{"compound": "monoclinic K₃Na₂SiP₃", "space_group": "P2₁/c", "method": "r²SCAN", "density [g/cm³]": 2.08, "energy above competing phases [meV/atom]": 50, "cohesive energy [eV/atom]": 2.69}
{"compound": "orthorhombic La₅IrGe₂N", "space_group": "Cmc2₁", "method": "r²SCAN", "nearest neighbours (La–N) [Å]": 2.39, "nearest neighbours (Ir–Ge) [Å]": 2.71, "nearest neighbours (La–Ir) [Å]": 2.92, "nearest neighbours (La–Ge) [Å]": 3.07}
{"compound": "ferberite (FeWO4)", "space_group": "P2/c", "system": "+2.25% biaxial strain in the (001) plane", "expt.": "unstrained FeWO4 (P2/c): volume = 11.66 Å³/atom (diffraction)", "method": "r²SCAN", "volume [Å³/atom]": 11.3}
{"compound": "tetragonal CaCuPdF₆", "space_group": "P4₂nm", "method": "r2SCAN+U", "energy above hull [meV/atom]": 68, "density [g/cm³]": 4.40}
{"compound": "tetragonal CrAl₄", "space_group": "I4/m", "system": "magnetic ordering: ferromagnetic", "method": "vdW-DF-cx", "net moment [μB/atom]": 0.09}
{"compound": "tetragonal LaTi₂PdAu", "space_group": "I4mm", "system": "in the LaTi₂PdRh lattice", "method": "MACE-MPA-0 (machine-learned potential)", "lowest optical phonon at the zone centre (negative if imaginary) [cm⁻¹]": 74.95}
{"compound": "monoclinic AsSCl", "space_group": "P2₁/m", "method": "rVV10", "bulk modulus [GPa]": 26}
{"compound": "Im-3m Na(110) on P6/mmm YSi2(11-20)", "method": "r2SCAN+rVV10", "work of separation [J/m²]": 0.842, "shortest distance across [Å]": 2.87, "contact potential [eV]": -0.883}
{"compound": "cubic MgCd₃Te₄", "space_group": "P4̄3m", "method": "r2SCAN+rVV10 and r2SCAN", "strongest infrared line [cm-1]": 252, "strongest infrared line's intensity [km/mol]": 541, "total infrared intensity [km/mol]": 1222, "highest polar longitudinal frequency [cm-1]": 263}
{"compound": "triclinic Bi₂AlSe₂BrCl₄", "space_group": "P1̄", "method": "r2SCAN+rVV10", "energy of formation [eV/atom]": -1.18}
{"compound": "VCd3", "space_group": "Pm-3m", "system": "-1.5% uniaxial strain along [110]", "method": "r²SCAN", "remark": "not the ground state", "calculated band gap [eV]": 0.00}
{"compound": "La2YInO6", "space_group": "P21/c", "method": "r²SCAN", "electron mass (at 15° from the normal to the ab plane) [m_e]": 0.66, "electron mass (across that direction) [m_e]": 0.63}